Simulation summary

- tetragonal Gd2Pd2Tl (P4/mbm, No. 127): DFT (r2SCAN) formation energy -0.79 eV/atom
- CuSi2O5 (Ama2): r2SCAN+D4 (remark: the magnetic order is undecided) largest atomic moment 0.70 μB, magnetisation 0.10 T, lead of parallel spins over the best other order 0.0 meV per magnetic atom
- D022 NbPd3: DFT (PBEsol) density of states within about 0.2 eV of the Fermi level 0.466 states/eV per atom, mean Fermi velocity 4.586 10⁵ m/s, shear modulus (Hill average) 96.04 GPa, Young's modulus (Hill average) 252.8 GPa, elastic constant C11 309.8 GPa, elastic constant C12 201.2 GPa
- orthorhombic KCuH2 (Fddd, No. 70): DFT (r2SCAN) computed least direct gap 1.76 eV
- Cs2CeO3 (Cmc21): hybrid DFT (HSE06) computed least direct gap 4.05 eV
- NbCl4 (C2/m): strained cells' levels (r2SCAN, without spin-orbit coupling) holes' deformation potential 1.3 eV
- tetragonal CsCdSb (I4_1md, No. 109): HSEsol magnetic moment 0.00 μB/atom
- tetragonal Ta2Si (I4/mcm, No. 140), +3% biaxial strain in the (110) plane: DFT (PBEsol) strain normal to the (110) plane -2.031 %
- SrB2O3F2 (P21/c): G0W0 with the Bethe-Salpeter equation (from r2SCAN) energy of the lowest direct exciton by G0W0 and the Bethe-Salpeter equation 10.43 eV, computed binding energy of the exciton that the optical gap counts 0.99 eV
- monoclinic LiCuZrS3 (P2_1/m, No. 11): r2SCAN, of the electrons alone, at long wavelengths birefringence 0.595, refractive index 2.741
- Ge2BiSbTe5 (Cm), (010) surface, 12.1 Å film: hybrid DFT (HSE06) computed smallest direct gap 1.037 eV
- MoO3·H2O (Cmc21): r2SCAN+rVV10 density 3.50 g/cm³, energy above competing phases 34 meV/atom, cohesive energy 4.78 eV/atom [observed: H2MoO4 (phase not stated): density 3.112 g/cm³]
- tetragonal CaCo2As2 (I4/mmm, No. 139), transition: Curie: PBE linear response, mean field mean-field Curie temperature by linear response 275 K
- orthorhombic SrSnGeSe3S (Ama2, No. 40): r2SCAN+rVV10 formation energy -0.99 eV/atom
- B4 ZnO, +2.4% biaxial strain in the (0001) plane: DFT (PBEsol) elastic constant C13 99.60 GPa, elastic constant C33 170.0 GPa, elastic constant C44 39.76 GPa, energy relative to the unstrained cell 7.795 meV/atom, mean in-plane stress, positive in tension 4.893 GPa, Poisson's ratio (Hill average) 0.359 [observed: unstrained ZnO (P63mc): C33 210.9 GPa (single crystal), Poisson's ratio 0.34; unstrained ZnO (wurtzite, P63mc): C44 44.3 GPa; unstrained ZnO (zincite, P63mc): C13 105.1 GPa (single crystal, 298 K)]
- tetragonal BaCo2P2 (I4/mmm, No. 139): r2SCAN+rVV10 volume 17.6 Å³/atom
- GaCo, (110) film, about 12 Å thick, with Al for the outermost Ga: DFT (PBE) mean distance to the nearest neighbour 2.454 Å, height between the outermost atoms 10.40 Å, distance from a replaced site to the nearest atom of the rest of the film 2.506 Å
- rhombohedral LiGdS2 (R-3m, No. 166): DFT (r2SCAN) volume 20.9 Å³/atom
- tetragonal Sr2MgReO6 (I4/m, No. 87): DFT (r2SCAN) density 6.53 g/cm³, energy above competing phases -39 meV/atom, cohesive energy 5.71 eV/atom, states at Fermi level 0.36 per eV per atom
- trigonal Cr2UO6 (P-31m, No. 162): DFT (r2SCAN) volume 11.1 Å³/atom [observed: volume 11.07 Å³/atom (diffraction)]
- orthorhombic NaAl2F7 (Imma, No. 74): DFT (r2SCAN) magnetic moment 0.00 μB/atom
- Y2Re2I (R-3m): r2SCAN+rVV10 volume 26.1 Å³/atom
- HgSiCSe, sheet, +3% biaxial strain in its plane: DFT (PBE) lowest optical phonon at the zone centre (negative if imaginary) -27.03 cm⁻¹
- L12 Fe3Ga (Pm-3m, No. 221): DFT (r2SCAN) density 8.16 g/cm³, energy above competing phases -26 meV/atom, cohesive energy 4.33 eV/atom, states at Fermi level 0.39 per eV per atom